Calculated properties

- CsAgZn2Cl6 (C2/c, monoclinic): r2SCAN+rVV10 volume 27.1 Å³/atom
- TiFe3C (Pm-3m): DFT (PBEsol) volume 10.1 Å³/atom
- C7H4Br2S (P21/m, monoclinic): r2SCAN+rVV10 volume 13.7 Å³/atom
- Sc4OsCl4 (C2/c, monoclinic): r2SCAN meta-GGA volume 21.9 Å³/atom
- CaSrGe (F-43m, cubic): DFT (PBEsol) volume 33.1 Å³/atom; vs experiment: CaSrGe (Pnma): volume 30.77 Å³/atom (diffraction)
- BaZnSi (P63/mmc, hexagonal): PBEsol+U volume 25.9 Å³/atom; vs experiment: volume 26.90 Å³/atom (diffraction)
- SrZnNiSi2N (F222, orthorhombic): PET-OMat-S (machine-learned potential) volume 15.9 Å³/atom
- Hg4Zn2SeTe5 (Cm, monoclinic): HISS volume 31.5 Å³/atom
- Li2SnO3 (lithium metastannate) (Cmc21, orthorhombic): rigid-ion Morse (force field) (remark: doubtful: it relaxed to a cell whose proportions differ from the given one's by over 8%) volume 11.9 Å³/atom
- RbTl2TiBr6 (P-1, triclinic): r2SCAN+U+rVV10 volume 34.7 Å³/atom
- Ta2MoOs (Fm-3m), +1.5% biaxial strain in the (111) plane: PET-OMat-S (machine-learned potential) volume 16.7 Å³/atom
- Al7N2P2As3 (Cm, monoclinic): r2SCAN meta-GGA volume 17.8 Å³/atom